DFT results

GW (G0W0 from r2SCAN) predicts that Pb2ZrTiO6 (space group R3m) has a calculated minimum direct band gap of 4.20 eV. GW (G0W0 from r2SCAN) gives MgV4O10 (space group P-1) a calculated minimum direct band gap of 1.63 eV, a calculated band gap including spin-orbit coupling of 1.56 eV, an energy separation between the spin-up and spin-down valence band maxima of 2.42 eV, a CBM splitting between the two spin channels of 0.44 eV, a QP weight at the VBM of 0.67 and a QP weight at the CBM of 0.68. HSE06 gives double perovskite Sr<sub>2</sub>CaWO<sub>6</sub> (space group P2<sub>1</sub>/c) (on the r2SCAN structure) a calculated minimum direct band gap of 4.70 eV. In the lab, it shows a band gap of 3.51 eV (double perovskite, powder, optical gap quoted from earlier work). B3LYP predicts that iseite (Mn<sub>2</sub>Mo<sub>3</sub>O<sub>8</sub>) (on the r2SCAN+U structure) has a calculated minimum direct band gap of 2.90 eV. HSE06 predicts that K<sub>3</sub>Sr<sub>2</sub>PuO<sub>6</sub> (space group C2/m) has a calculated minimum direct band gap of 3.18 eV. r2SCANh gives InAlMoO<sub>6</sub> (space group Pbcn) a calculated minimum direct band gap of 2.97 eV, a ρ<sub>calc</sub> of 5.80 g/cm3 and a decomposition energy (negative if stable) of 63 meV per atom. r2SCAN+U predicts that Cr2O3 (space group R-3) has a calculated minimum direct band gap of 2.80 eV. As measured, Cr2O3 (corundum, R-3c) has a smallest direct gap of 3.2 eV (film, 300 K, UV-Vis-IR absorption). HSE06 gives PbNiSi2O6 (space group C2/c) a calculated minimum direct band gap of 4.94 eV and a calculated band gap including spin-orbit coupling of 4.80 eV.